Calculated properties

According to r2SCAN meta-GGA, NiScEr (space group Pm) has an average volume per atom of 20 A^3/atom.
At the HSE06 hybrid DFT level, S on O's site in α-MoO3 (space group Pnma) (site 4c at 0.23 0.25 0.03) (remark: further charges may be stable) shows a zero-phonon line (ZPL) for hole capture at q = +3 of 1.81 eV and an average phonon energy ⟨ħω⟩ for hole trapping at a defect of charge +3 of 101 meV.
According to HSE06 hybrid DFT, SnPb$_{2}$CaTe$_{4}$ (space group P2/m) (-1.2% uniaxial strain along [001]) has a calculated E$_{g}$^dir of 0.875 eV, a strain-induced change in total energy of 0.727 meV atom⁻¹ and a uniaxial normal stress (compression negative) of -0.572 GPa.
According to r2SCAN meta-GGA, Pt$_{5}$Ru (space group C2/m) has a number of 4d electrons per ruthenium atom in filled states of 7.1, a centroid of the occupied Ru 4d PDOS (E$_{F}$ = 0) of -2.96 eV, a number of 5d electrons per platinum atom in filled states of 8.9 and a centroid of the occupied Pt 5d PDOS (E$_{F}$ = 0) of -3.62 eV.
At the r2SCAN+rVV10 level, C22H20N6NiS4 (space group P-1) shows a nearest-neighbour C–H distance of 1.08 Å, a nearest-neighbour C–N distance of 1.16 Å, a NN C–C separation of 1.37 Å, a nearest-neighbour C–S distance of 1.73 Å and a nearest-neighbour Ni–S distance of 2.15 Å.
According to r2SCAN meta-GGA, a self-trapped electron polaron in NASICON-type BaZr$_{4}$P$_{6}$O$_{24}$ has an E$_{ST}$ of 0.93 eV, a level position below the CBM of 2.07 eV and a lattice deformation energy of 1.14 eV.
At the LAK level, AlB2-type VB$_{2}$ (-0.8% biaxial strain in the (0001) plane) shows an average volume per atom of 8 A^3/atom. In the lab, unstrained VB2 (P6/mmm) shows a volume of 7.82 Å³/atom (diffraction).
According to DFT (PBEsol), K2SrZn2S4 (space group C2/m) has an average volume per atom of 25 A^3/atom.
According to r2SCAN meta-GGA, W$_{3}$Ta$_{4}$ (space group Cm) has an absorptive part of the interband relative permittivity at 3 eV of 18 and an absorptive part of the interband relative permittivity at 5 eV of 17.
At the r2SCAN meta-GGA level, Ti4AuGeN2 (space group P-6m2) shows a 450 nm reflectance of 52 %, a 550 nm reflectance of 56 %, a 633 nm reflectance of 51 % and a 650 nm reflectance of 52 %.
According to HSE06 hybrid DFT, a neutral Ir-on-Ta antisite defect (site 2 of 4) in Ir$_{2}$VTaGe$_{2}$ (space group Pm) (48-atom cell) has a calculated largest spacing between adjacent energy levels near the Fermi level of 0.861 eV and a calculated energy of the lowest unoccupied state relative to the highest occupied state of 0.861 eV.
According to r2SCAN meta-GGA, the pyrite-type SiN$_{2}$ (100) surface (outermost layer N, subsurface Si, from the bulk band edges) has a surface ionisation energy of 6.8 eV.